{"formula": "CoGa2PtTe6", "sg": "Pm", "xc": "r2SCAN+rVV10", "volume per atom [Å3/atom]": 26.2}
{"formula": "LiO2Sb", "sg": "P21/c", "xc": "r2SCAN+rVV10", "volume per atom [Å3/atom]": 14.2}
{"formula": "GaO4Ru", "sg": "Cmmm", "xc": "DFT (r2SCAN)", "volume per atom [Å3/atom]": 10.4}
{"formula": "L12 Al3Tm", "xc": "DFT (r2SCAN)", "volume per atom [Å3/atom]": 18.4}
{"formula": "Sr2IrPt3Ge4", "sg": "P-4m2", "xc": "DFT (r2SCAN)", "volume per atom [Å3/atom]": 19.3}
{"formula": "O5PtS", "sg": "P21/c", "xc": "r2SCAN+rVV10", "volume per atom [Å3/atom]": 12.0}
{"formula": "anatase titanium dioxide", "experiment": "volume 12.01 Å³/atom (diffraction)", "xc": "BLYP", "volume per atom [Å3/atom]": 12.1}
{"formula": "C15 V2Zr", "sg": "Fd-3m", "experiment": "volume 17.09 Å³/atom (diffraction)", "xc": "DFT-PBE", "volume per atom [Å3/atom]": 16.6}